{"formula": "Li2NiFe2O5", "sg": "I4/mmm", "xc": "r2SCAN+rVV10", "volumetric mass density [g/cm3]": 5.01, "energy relative to competing phases [meV/atom]": 122, "cohesive energy (E_coh) [eV/atom]": 4.90, "density of states at the Fermi energy [per eV per atom]": 0.09}
{"formula": "CsFeTiO₄", "sg": "P321", "case": "transition: Néel", "xc": "r2SCAN+U fit to orders, Monte Carlo", "T_N from exchange constants fitted to spin-configuration energies [K]": 421}
{"formula": "ScMgPt₂", "sg": "I4/mmm", "xc": "DFT (r2SCAN)", "total magnetic moment per atom [μ_B/atom]": 0.00}
{"formula": "δ-tungsten carbide", "case": "+1% (0001) biaxial strain", "xc": "DFT (PBEsol)", "cell parameter a [Å]": 2.927, "lattice constant c [Å]": 2.818, "volumetric mass density [g/cm3]": 15.55, "mean distance to the closest neighbouring atom [Å]": 2.200, "min. C–1NN distance [Å]": 2.200, "longest C bond length in the first coordination shell [Å]": 2.200, "expt.": "unstrained WC (hexagonal, MoC type, P-6m2): a = 2.9, c = 2.831 Å; unstrained WC (hexagonal, P-6m2): density = 15630 kg/m³"}
{"formula": "K₂Sr₂Mo₃O₁₂", "sg": "P1", "case": "ISPIN = 1", "xc": "DFT (r2SCAN)", "B0 [GPa]": 22}
{"formula": "Cs₂AgPS₄", "sg": "C2", "xc": "DFT (r2SCAN)", "ε_elec from r2SCAN": 3.71}
{"formula": "YGa₂", "sg": "P6/mmm", "case": "under biaxial strain of -2.25% in the (11-20) plane, other dimensions fixed", "xc": "DFT (LDA)", "mean carrier speed at the Fermi energy [10⁵ m/s]": 6.402}
{"formula": "Li2IrC", "sg": "Immm", "xc": "DFT (r2SCAN)", "average volume per atom [A^3/atom]": 11.9}
{"formula": "c-boron nitride", "case": "+1.2% [110] uniaxial strain", "xc": "PET-OMat-S (machine-learned potential)", "average volume per atom [A^3/atom]": 6.0, "expt.": "unstrained BN (F-43m): volume = 5.91 Å³/atom (diffraction)"}
{"formula": "K2FeVO5", "sg": "P21", "xc": "r2SCAN+U", "E_f [eV/atom]": -2.16}
{"formula": "CdZn₂S₃", "sg": "I-4m2", "xc": "DFT (PBEsol)", "harmonic average of the effective mass of holes over crystal directions [m_0]": 0.331}
{"formula": "ZnCdSe2", "sg": "Cm", "xc": "PBE0@PBE", "calculated electronic band gap [eV]": 2.50, "expt.": "ZnCdSe2 (alloy, F-43m): band gap = 2.1 eV (experimental value quoted from Adachi's 2009 compilation)"}